## (110) SrBaSi surface in #216, 10.9 Å thick film
LDA results
calculated minimum vertical band gap: 0.492 eV

## TiLiRbF₆ in #149
PBEsol+U results
calculated minimum vertical band gap: 5.466 eV

## SrGeP₂O₈ in #12
SOGGA11 results
calculated minimum vertical band gap: 4.576 eV

## AgSeO₃ in #11, +4.5% (001) biaxial strain
HSE06 results
calculated minimum vertical band gap: 2.323 eV
strain energy per atom: 17.13 meV per atom
average in-plane stress (tensile positive): 4.321 GPa

## CaRbCsFI₃ in #44
HSE06 results
calculated minimum vertical band gap: 4.528 eV

## rutile tin dioxide
QSGW results
calculated minimum vertical band gap: 4.082 eV
lab value: band gap 3.5 eV (n-type electrode)

## AlGa₂In₂As₅ in #160
GW (G0W0 from HSE06) results
calculated minimum vertical band gap: 1.072 eV

## AlIn₂N₃ in #156, uniaxial ε_[0001] = +1.5%, ε⊥ = 0
LAK results
calculated minimum vertical band gap: 0.810 eV

## indium monosulfide (InS) in #58, +0.5% (001) biaxial strain
PBEsol+D3 results
calculated minimum vertical band gap: 1.658 eV
lab value: unstrained InS (orthorhombic, Pnnm): smallest direct gap 2.58 eV (single crystal, 10 K, optical absorption)

## Cs3KPd2H4 in Amm2, on the lattice of Cs3RbPd2H4
HSE12 results
calculated minimum vertical band gap: 2.058 eV

## ordered Sn₀.₅Si₀.₅O₂ in #216
GW (G0W0 from HSE06) results
calculated minimum vertical band gap: 7.073 eV

## MgHgGe2As4 in I-4, -1.2% uniaxial strain along [001]
HSE06 results
calculated minimum vertical band gap: 0.627 eV
strain energy per atom: 0.552 meV per atom
axial stress under uniaxial loading (tensile positive): -0.581 GPa